First-principles data

According to HSE06, ordered Sr2Zn0.5Mg0.5 (No. 123) has a lowest optical phonon at the zone centre (negative if imaginary) of 39.75 cm⁻¹.
At the r2SCAN level, Ag2LaCa (No. 123) shows a formation energy of -0.28 eV/atom.
According to HSE06, ZrTb2K2S6 (No. 12) (remark: 4f levels left out) has a theoretical band gap of 2.78 eV.
According to r2SCAN with HSE06 band edges, a titanium atom occupying an aluminum lattice site in Al2MgSiN4 (No. 121) (at the chemical potential limit most favorable to the defect) (remark: further charges may be stable) has a formation energy with Fermi level at valence band top (charge +1) of -1.61 eV.
According to PBEsol, CoNiSi4 (Pmmn) has a volume of 12.6 Å³/atom.
At the r2SCAN+rVV10 level, U2NaRb3S6 (No. 12) shows a sizes of spin moments (with spin-orbit coupling, U) of 1.80 μB and a net spin moment (with spin-orbit coupling) of 3.76 μB per formula unit.
According to r2SCAN+rVV10, Rb7O2BrCl2 (Imm2) has a hole mass (along a) of 3.2 m_e and a hole mass (along c) of 3.6 m_e.
According to r2SCAN, Pt6PdB3 (No. 1) has an interband ε2 (0.5 eV) of 99, an interband ε2 (0.75 eV) of 62, an interband ε2 (1 eV) of 42, an interband ε2 (1.25 eV) of 33, an interband ε2 (1.5 eV) of 28 and an interband ε2 (2 eV) of 22.
At the r2SCAN level, IrZr2 (No. 140) (remark: metallic, and in good metals electrons carry most of the heat) shows an electronic thermal conductivity by Wiedemann Franz at 300 K (PBEsol + spin-orbit coupling) of 4.1 W/(m K), a bulk over shear modulus of 4.19, a longitudinal sound speed of 4.26 km/s, a transverse sound speed of 1.81 km/s, a mean sound speed of 2.05 km/s, a Debye temperature of 224 K and a minimum lattice thermal conductivity of 0.59 W/(m K). When it is measured, the Debye temperature is 200 K (calorimetric, low-temperature ac calorimetry).
At the r2SCAN+rVV10 level, SrH4P2O6 (No. 2) shows a theoretical band gap of 7.21 eV.
According to r2SCAN+D4, GaSCl (No. 158) has an exfoliation energy of 12.8 meV/Å².
According to r2SCAN, AlZnTi6 (No. 123) has a quadrupole coupling size (Al) of 0.983 MHz and a highest NQR line (Al) of 0.295 MHz.
According to r2SCAN+rVV10, ZnIrMg2 (No. 225) has a formation energy of -0.26 eV/atom.
At the r2SCAN level, Sc4SnC2Te (P-6m2) shows a nearest neighbours (Sc–C) of 2.32 Å, a nearest neighbours (Sc–Te) of 2.97 Å and a nearest neighbours (Sc–Sn) of 3.15 Å.
According to r2SCAN, Sc3O7P (No. 160) has an electron effective mass of 4.30 m_e.
At the r2SCAN level, GaFe3C (No. 166) shows a mean Bader basin volume (Fe) of 10.8 Å³, a mean Bader basin volume (Ga) of 14.9 Å³ and a mean Bader basin volume (C) of 9.0 Å³.
At the r2SCAN level, Pt3RuSc4 (No. 139) shows a formation energy of -1.17 eV/atom.
According to r2SCAN, ordered Ta0.5Nb2.5Sb (No. 115) has a states at the Fermi level per eV per atom of its element (Ta 5d) of 0.38, a states at the Fermi level per eV per atom of its element (Nb 4d) of 0.40, a states at the Fermi level per eV per atom of its element (Sb 5s) of 0.005 and a states at the Fermi level per eV per atom of its element (Sb 5p) of 0.024.
According to HSE06, IrP2 (iridium diphosphide) (No. 14) has a theoretical least direct gap of 2.14 eV and a theoretical band gap with spin-orbit coupling of 1.20 eV. As measured, it has an optical gap of 1.1 eV (298 K).
At the r2SCAN level, delta-AuSn (P63/mmc) shows a rms displacement along one axis at 0 K (Au) of 0.039 Å and a rms displacement along one axis at 0 K (Sn) of 0.042 Å.
According to HSEsol, Ca3CdZrTi3O12 (P2) has a density of 4.84 g/cm³ and an energy above competing phases of 35 meV/atom.
At the PBEsol level, CoFe2Ir6Zr3 (No. 12) shows a mean distance from Co to its 12 nearest neighbours of 2.736 Å and a mean distance from Fe to its 12 nearest neighbours of 2.745 Å.
At the r2SCAN with HSE06 band edges level, ZrC on InGaAs2(110) (remark: this method failed a lab check: a barrier's change between two contacts on one III–V crystal; this method failed a lab check: a barrier's change between two nitrides or other such compounds on Si or Ge) shows an electron barrier of -0.19 eV and a hole barrier of 0.71 eV.
At the r2SCAN+SOC level, TlSbC2O6 (No. 15) shows a r2SCAN gap with the coupling of 3.43 eV.
At the r2SCAN+rVV10 level, a tetragonal TaO2(101)/orthorhombic ZrO2(210) junction, fit 2 shows a shortest distance across of 2.03 Å and an interface dipole of 0.0959 eV.
According to r2SCAN+SOC, AuLaSrTe2Se (No. 63) (remark: The undoped crystal's own electrons and holes change the coefficient by 10 μV/K or more up to 10¹⁸ per cm³ at 900 K, and the second set's often at heavier doping and lower temperature too. Those values hang on the gap, and on giving electrons and holes the same relaxation time. r2SCAN usually makes a gap too narrow) has a undoped conductivity over relaxation time (a, 600 K) of 0.00020 ×10¹⁸ per Ω m s, a undoped conductivity over relaxation time (a, 900 K) of 0.012 ×10¹⁸ per Ω m s, a undoped conductivity over relaxation time (b, 600 K) of 0.00011 ×10¹⁸ per Ω m s, a undoped conductivity over relaxation time (b, 900 K) of 0.0068 ×10¹⁸ per Ω m s, a undoped conductivity over relaxation time (c, 600 K) of 8.9e-05 ×10¹⁸ per Ω m s and a undoped conductivity over relaxation time (c, 900 K) of 0.0050 ×10¹⁸ per Ω m s.
According to r2SCAN+U, Fe3Li2SbO8 (No. 186) has a magnetic moment of 0.00 μB/atom.
According to r2SCAN, Cu and Ni on each other's sites in L10 NiCu (P4/mmm) (charge: 0) has an energy to exchange two nearby atoms of -0.31 eV.
According to PET-OMat-S (machine-learned potential), MnSr2O3 (No. 71) has a lowest optical phonon at the zone centre (negative if imaginary) of 113.7 cm⁻¹.
According to HSE06, In2ZnLaAg (No. 107) has a lowest optical phonon at the zone centre (negative if imaginary) of 67.85 cm⁻¹.
According to r2SCAN+rVV10, GaBrCl (C2/m) has an elastic constant (C46) of -1.1 GPa.
At the r2SCAN level, SnCs2Ge3O9 (No. 176) (for T = 600 K) shows a lattice thermal conductivity of 1.1 W/(m K), an isotopically pure lattice thermal conductivity of 1.2 W/(m K), a lattice thermal conductivity in 100 nm grains of 1.1 W/(m K), a lattice thermal diffusivity of 0.49 mm²/s, an isochoric heat capacity of 2.34 MJ/(m³ K) and a heat capacity weighted anharmonic linewidth percent of frequency of 7.8.